Computed values

Formula & Space group & Case & Method & Remark & Result & experiment \\
\hline
AuLuSn & #216 & - & DFT (PBE) & - & calculated density 11.03 g/cm^3; signed distance to the hull of all other phases (positive above) -117 meV per atom; cohesive energy of the solid 4.25 eV per atom; D(EF) 0.07 per eV per atom & - \\
NaVO2(OH)2 & Fdd2 & gap: HSE06, wavelength: 589, thickness: 500 & an independent-particle absorption spectrum (r2SCAN, shifted to HSE06's gap) & - & theoretical absorption onset relative to the band gap 0.07 eV; refractive index at 589 nm 1.82; birefringence at 589 nm 0.137 & - \\
baddeleyite-type NNbO & - & - & DFT (r2SCAN) & - & ion-clamped dielectric constant 9.40; minimum optical vibrational frequency 152 cm⁻¹; ω_max(Γ) with LO–TO splitting 809 cm⁻¹; refractive index for light polarised along the slowest principal axis 3.23; maximum principal value of the niobium Born effective charge tensor 7.51 e & - \\
3R-CuLaO2 & - & - & DFT (PBEsol) & - & lowest optical phonon frequency at Γ (imaginary shown as negative) 112.8 cm⁻¹; mean κ_lat (T = 300 K) 14.36 W/(m K); lattice thermal conductivity perpendicular to the c axis at 300 K 12.78 W/(m K); c-axis κ_lat at 300 K 17.52 W/(m K); isotropic average of the lattice thermal conductivity tensor at 300 K in the absence of isotopic disorder 14.43 W/(m K) & - \\
HfSn(PO4)2 & C2 & - & DFT (PBE) & - & ΔHf -2.43 eV per atom & - \\
BeO3Si & #57 & - & G0W0 with the Bethe-Salpeter equation (from r2SCAN) & - & lowest direct exciton energy (G0W0+BSE) 8.57 eV; theoretical exciton binding energy included in the optical gap 0.96 eV & - \\
cubic BN & - & - & r2SCANh & - & ΔHf -1.35 eV per atom & formation enthalpy = -266.9 kJ/mol (powder, 298.15 K, fluorine bomb calorimetry) \\
FeNiO5V & #15 & transition: Néel & r2SCAN fit to orders, Monte Carlo & - & antiferromagnetic ordering temperature T_N by total-energy mapping 347 K & - \\
CuF4Na2 & #14 & - & r2SCAN+rVV10 & - & ΔHf -2.54 eV per atom & - \\
IO2Ta & #63 & - & DFT (r2SCAN) & - & static dielectric constant κ 84.6 & - \\
MgCdSe2 & P3m1 & - & DFT (PBEsol) & - & theoretical bandgap 1.30 eV & - \\
Na2O6SnTe & #148 & - & DFT (PBEsol) & doubtful & static dielectric constant κ 26.3 & - \\
Se3TeY2 & #44 & wavelength: 633, thickness: 10 & DFT (r2SCAN) & - & lowest plasma energy Ep over electric-field directions 0.39 eV; spectral width of the transparent region above the lowest plasmon frequency 0.00 eV; R at 633 nm 38 %; negative of the ratio of the real to the imaginary part of the permittivity at 633 nm 0.00; L* 64; a* 3 & - \\
Au4HgNa & #216 & - & r2SCAN with the coupling to phonons & - & γ (r2SCAN) 4.35 mJ/(mol K²) & - \\
Cs4Pu3O11 & C2/m & - & DFT (r2SCAN) & - & ΔHf -2.53 eV per atom & - \\
Br4FTa & #87 & - & r2SCAN+rVV10 & - & signed distance to the hull of all other phases (positive above) 34 meV per atom & - \\
CuF6Sn & #2 & - & DFT (r2SCAN) & - & calculated density 4.68 g/cm^3; signed distance to the hull of all other phases (positive above) -50 meV per atom; cohesive energy of the solid 3.93 eV per atom & - \\
Rb2MnBr5 & P4/mmm & - & DFT (r2SCAN) & - & calculated density 3.61 g/cm^3; signed distance to the hull of all other phases (positive above) 11 meV per atom; cohesive energy of the solid 2.93 eV per atom & - \\
I3Sb & #12 & - & DFT (r2SCAN) & - & ion-clamped dielectric constant 6.55 & I3Sb (R-3): electronic permittivity = 5.3 (in the basal plane) \\
CaThIr2P2 & P-3m1 & - & DFT (r2SCAN) & - & signed distance to the hull of all other phases (positive above) 64 meV per atom; D(EF) 0.67 per eV per atom & - \\
AlH3 & #167 & at 5 GPa & PBEsol on HSE06 bands + spin-orbit coupling & - & electron mobility averaged over all directions at 300 K 524.0 cm2/V·s; basal-plane electron mobility at 300 K 322.8 cm2/V·s; mobility of electrons parallel to the c axis at T = 300 K 926.5 cm2/V·s; orientation-averaged mobility of holes at 300 K 63.04 cm2/V·s; hole mobility in the ab plane at 300 K 62.20 cm2/V·s; hole mobility along the c axis at 300 K 64.73 cm2/V·s & - \\
CsGaF3 & Fm-3m & - & r2SCAN+rVV10 & - & calculated density 4.93 g/cm^3; cohesive energy of the solid 4.10 eV per atom & - \\
In & #139 & - & DFT (PBE) & - & ρλ figure of merit for basal-plane transport 6.631 10⁻¹⁶ Ω m²; ρλ along the c-axis 7.580 10⁻¹⁶ Ω m² & - \\
RbNa2AgO2 & Pnnm & temperature: 300 & Boltzmann equation in PET-MAD, on a structure that the potential relaxed and DFT didn't & - & MLIP-BTE fraction of phonon thermal conductivity arising from intermode tunneling at 300 K 12 %; four-phonon scattering rate normalized to the total rate for heat-carrying phonons at 300 K (BTE with MLP force constants) 16 %; phonon MFP at 50% of cumulative κL at 300 K from the Boltzmann transport equation with an MLIP 6.8 nm & - \\
GeSeTe3Zr & #11 & - & hybrid DFT (HSE06) & - & theoretical min. direct gap 0.90 eV; theoretical band gap with SOC 0.51 eV & - \\
CsLiO4W & #173 & - & DFT (r2SCAN) & - & mean atomic volume 20.1 Å³/atom & - \\
K2CuAlP2 & Ibam & - & DFT (PBE) & - & magnetic moment per atom 0.00 μ_B/atom & - \\
Au5Ba7P6 & #156 & no spin & DFT (PBE) & - & calculated density 6.60 g/cm^3; cohesive energy of the solid 3.63 eV per atom; D(EF) 0.21 per eV per atom & - \\
AsTe4TlYb2 & #35 & - & DFT (r2SCAN) & - & elastic shear modulus 22 GPa; Young modulus 55 GPa & - \\
Co3CrH4O8 & #19 & - & DFT (r2SCAN) & - & mean atomic volume 7.0 Å³/atom & - \\
Na2MgSnS4 & P2/m & - & DFT (r2SCAN) & - & mean atomic volume 20.2 Å³/atom & - \\
OTl2 & #166 & - & hybrid DFT (HSE06) & - & theoretical min. direct gap 0.78 eV & - \\